GGA-PBEsol predicts that cubic BN (pressurized to 10 GPa) has a volume of 5.7 Å³ per atom. Experiment gives BN (F-43m) at ambient pressure a volume of 5.91 Å³/atom (diffraction). GGA-PBEsol gives B1 ScAs ((001) biaxial strain, ε = -1.2%) a volume of 19.4 Å³ per atom. When unstrained ScAs (Fm-3m) is measured, the volume is 20.39 Å³/atom (diffraction). r²SCAN predicts that Ta2NbW2C5 (No. 12) has a volume of 10.9 Å³ per atom. rSCAN predicts that ordered Ga0.5Al0.5Sb (No. 115) ((001) biaxial strain, ε = -1.2%) has a volume of 28.9 Å³ per atom. r²SCAN predicts that Pd5Bi2 (No. 12) has a volume of 18.1 Å³ per atom. r2SCAN+rVV10 predicts that ThCH (No. 164) has a volume of 15.0 Å³ per atom. r2SCAN+rVV10 predicts that Ga2(NH2)F5 (No. 5) has a volume of 9.6 Å³ per atom. r2SCAN+rVV10 predicts that CaMn2As2 (No. 164) has a volume of 21.2 Å³ per atom.